MgPt₆Zn (space group #225) was studied in SG4, where its K0 equals 234 GPa.
Within r²SCAN, MgIrF₆ (space group #148) is found to have an E_hull of 0.0 meV/atom, a cohesive energy Ec of 4.25 eV atom⁻¹, a D_calc of 5.51 g cm⁻³, a SOC-corrected formation energy of -2.515 eV atom⁻¹ and a cohesive energy including spin-orbit coupling of 4.19 eV atom⁻¹.
vysotskite (PdS) (space group P42/m) was studied in HSEsol, where its computed band gap Eg equals 0.88 eV. In the lab, PdS (P42/m) shows an optical gap of 1.6 eV (at an unstated temperature).
Within r2SCAN+rVV10, dinitrogen tetraoxide (space group #14) is found to have a stiffness matrix element C44 of 14.1 GPa, a stiffness matrix element C55 of 7.1 GPa, a stiffness matrix element C66 of 4.4 GPa, a stiffness matrix element C15 of 0.6 GPa, a stiffness matrix element C25 of -2.1 GPa and a stiffness matrix element C35 of 0.0 GPa.
A defect pair of P on the N site and Mg on the Ga site in gallium mononitride was studied in HSE (remark: Mg_Ga–P_N can rearrange into a lower defect), where its metastable charge-state transition level (2+/1+) referenced to the VBM equals 0.46 eV, its metastable charge-state transition level (2+/1+) under the CBM equals 2.74 eV, its metastable charge-state transition level (1+/0) referenced to the VBM equals 0.15 eV and its metastable charge-state transition level (1+/0) under the CBM equals 3.05 eV.
Nb2RuIr5 (space group Pbam) was studied in r²SCAN, where its volume-normalized absorption cross section of a small nanosphere in water (400–700 nm) equals 5.7 μm²/μm³ and its volume-normalized absorption cross section of a small nanosphere in water (700–1350 nm) equals 3.4 μm²/μm³.
PbSbO₂Br (space group #63) was studied in r²SCAN, where its per-atom electron population of the occupied Pb(6s) states equals 1.9, its barycentre of the filled part of the Pb 6s band referenced to the valence band edge Ev equals -6.12 eV, its per-atom electron population of the occupied Pb(6p) states equals 1.0, its barycentre of the filled part of the Pb 6p band referenced to the valence band edge Ev equals -3.25 eV, its per-atom electron population of the occupied Sb(5s) states equals 1.6 and its barycentre of the filled part of the Sb 5s band referenced to the valence band edge Ev equals -6.45 eV.
Within r²SCAN, Ti₃Pd₂In₂ (space group #166) is found to have a free-carrier plasma energy without interband screening of 2.36 eV, a smallest principal value of unscreened ħω_p of 2.28 eV, an energy of the lowest-lying plasmon of 12.71 eV, an αs (opaque sample) of 47 %, a fraction of daylight transmitted by a 10-nm-thick film of 25 % and a hyperbolic bandwidth of 0.00 eV.
amorphous Fe74P18B8 was studied in r²SCAN (remark: a learned potential made the glass), where its cv (harmonic, 100 K) equals 0.245 J g⁻¹ K⁻¹, its cv (harmonic, 150 K) equals 0.345 J g⁻¹ K⁻¹, its cv (harmonic, 200 K) equals 0.404 J g⁻¹ K⁻¹, its cv (harmonic, 250 K) equals 0.439 J g⁻¹ K⁻¹, its cv (harmonic, 300 K) equals 0.461 J g⁻¹ K⁻¹ and its cv (harmonic, 400 K) equals 0.485 J g⁻¹ K⁻¹.
Within r2SCAN+rVV10, KAgHfCl₆ (space group #163) is found to have a zz component of the Hf electric-field-gradient tensor in its principal axis system of -1.32 ×10²¹ V/m², a η of the EFG at Hf of 0.00, a magnitude of CQ(Hf) of 108 MHz, a highest pure quadrupole resonance frequency of hafnium of 23.1 MHz, a zz component of the Cl electric-field-gradient tensor in its principal axis system of 5.79 ×10²¹ V/m² and a η of the EFG at Cl of 0.69.
Within r2SCAN+rVV10, amorphous indium zinc silicon oxide (In₀.₄₄Zn₀.₃₇Si₀.₁₉O₁.₄₁) (remark: a learned potential made the glass) is found to have a material density of 5.579 g cm⁻³, an E of 92.826 GPa, an average cation coordination of 4.817, a mean bond length of 2.021 Å and a ΔE_form of -1.991 eV atom⁻¹.
La₅Rh₂Ge₅ (space group #12) was studied in r²SCAN, where its average net Bader charge per La atom equals 1.45 e, its average net Bader charge per Rh atom equals -1.05 e and its average net Bader charge per Ge atom equals -1.03 e.
Y2Rh2Zn3 (space group C2/m) was studied in r²SCAN, where its hyperbolic bandwidth equals 0.00 eV and its interband ε2 averaged over 800–2500 nm equals 41.
chalcopyrite BeGeAs₂ was studied in GGA-PBEsol, where its average volume per atom equals 19.6 Å³ per atom.
A thin film exposing the (111) face of Ti₆Al₂C (about 14 Å thick (on the ordered crystal's own axes), with In for the outermost Al) was studied in GGA-PBEsol, where its mean nearest-neighbour distance equals 2.243 Å, its vertical distance between the top and bottom atoms equals 12.49 Å and its substituent–host NN distance in the slab equals 2.910 Å.
The Te 3d5/2 XPS peak of tetradymite (Bi₂Te₂S) was studied in HSE, where its VBM-referenced binding energy (BE) equals 568.96 eV.
Ta₂BSe₂ (space group #166) was studied in LAK, where its computed band gap Eg equals 0.00 eV.
Within r2SCAN shifted to the HSE06 gap, lithium scandium double tungstate (space group #15) is found to have a long-wavelength refractive index of 2.14, a high-frequency relative permittivity of 4.60, a refractive index at 589 nm of 2.20, a birefringence in the long-wavelength limit of 0.117, a Δn at 589 nm of 0.128 and an Abbe number of 28.
Within mBEEF, Co₄CuAgAl₂ (space group #65) is found to have a density of states N(E) averaged over approximately EF ± 0.2 eV of 0.350 states/eV per atom, a spin polarization P close to the Fermi level of 2.85 % and a maximum local spin moment of 1.559 μ_B.
Within r2SCAN+rVV10, Rb₃Dy₃TeS₈ (space group #166) is found to have an average electron effective mass of 0.52 m_0.
Within HSE06+BSE, aluminium tetraoxycarbide (space group #36) (-1% uniaxial strain along [100]) is found to have an optical reflectance for 589 nm light of 9.792 % and a refractive index at 589 nm of 1.911. When unstrained Al4CO4 (orthorhombic) is measured, the refractive index is 2.01 (at 589 nm, greatest principal value).
Within GGA-PBEsol, Ca4GdO(BO3)3 (space group Cm) is found to have a modulus of elasticity in shear (isotropic) of 42.0 GPa, an E_iso of 111 GPa, an isotropic transverse contraction ratio of 0.323, a second-order elastic constant C11 of 168 GPa, a second-order elastic constant C12 of 67.8 GPa and a second-order elastic constant C13 of 82.6 GPa.
Within r2SCAN shifted to the HSE06 gap with spin–orbit coupling, RbPb₃Cl₇ (space group #12) is found to have a n (E ∥ c, λ = 589 nm) of 2.11, a refractive index at 589 nm normal to the bc plane of 2.13 and an index of refraction along b at a wavelength of 589 nm of 2.24.
Li6Mg3Tl (space group P21/m) was studied in r²SCAN, where its average volume per atom equals 19.8 Å³ per atom.